First-principles data

rhombohedral BaTaO3 (R-3m) / PBEsol / unit-cell parameter a 5.772 angstrom / unit-cell parameter c 7.076 angstrom / crystal density 8.936 g/cm³ / nearest-neighbor distance averaged over all atoms 2.210 angstrom / average nearest-neighbor distance around Ba (CN = 12) 2.887 angstrom
hexagonal Be2LuN2Cl (P-6m2) / PET-MAD-S 1.6+D3(BJ) (machine-learned potential) / formation energy -1.29 eV per atom
C11b Ti2Pd / PBEsol / minimum optical phonon frequency ω_min at the Γ point (imaginary modes negative) 157.0 cm-1 / 300 K lattice-scattering resistivity in the basal plane 13.87 micro-ohm cm / ρph(300 K) along c 17.96 micro-ohm cm / EPC constant λ 0.284 / electronic MFP λe (T = 300 K) 7.986 nm
orthorhombic BN (Fmm2), at a pressure of 4 GPa / HSE06@PBE / computed smallest valence-to-conduction band gap at the same k-point 5.918 eV [expt.: BN (hexagonal (layered), P63/mmc): smallest direct gap = 6.42 eV (film, 300 K, photocurrent excitation spectroscopy)]
tetragonal Nb4CuBe (P4/mcc) / r²SCAN / logarithmic average phonon frequency ω_log in r2SCAN 16.6 meV / defect-free London length λL with the r2SCAN functional 77 nm / ξ_clean 115 nm / relative width of the superconducting gap distribution on the Fermi surface (r2SCAN functional) 44 % / λep⟨(ħω)²⟩ with the r²SCAN functional 234 meV²
beta-Mg2P2O7 (C2/m) / MACE-MPA-0 (machine-learned potential) / formation energy -2.71 eV per atom
Mg(IO3)2 (P21) / HSE06 / volume 15.4 Å3/atom
orthorhombic TaWSi4 (Cmmm) / PET-OMat-S (machine-learned potential) / volume 14.2 Å3/atom
hexagonal RhAl3 (P-6m2) / PBEsol / volume 15.1 Å3/atom
monoclinic PtSeS (P2/m) / r2SCAN+rVV10 / crystal density 8.42 g/cm³ / E_hull (compound itself excluded from the hull) 4 meV per atom / crystal binding energy relative to isolated atoms 4.41 eV per atom
cubic Cs2NaBi (F-43m) / r2SCAN+rVV10 / crystal density 4.98 g/cm³ / E_hull (compound itself excluded from the hull) 35 meV per atom / crystal binding energy relative to isolated atoms 1.80 eV per atom
AuCuIn (F-43m) / PBEsol / DOS near EF (about ±0.2 eV) 0.395 states/eV per atom / ⟨vF⟩ 10.96 10⁵ m/s / elastic constant C11 95.91 GPa / elastic constant C12 100.0 GPa / elastic constant C44 -2.68 GPa
BaCu2O2Br (I4/m) / r2SCAN+rVV10 / volume 20.6 Å3/atom
rhombohedral CNH6F (R3m), nanosheet, layer number N = 1 / PBEsol+D3(BJ) (remark: doubtful) / computed smallest valence-to-conduction band gap at the same k-point 6.022 eV
rutile HfO2 (P42/mnm) / PBEsol (remark: doubtful) / elastic constant C33 491.3 GPa
trigonal Si2CNF (P3m1) / HSE06 / computed bandgap 3.60 eV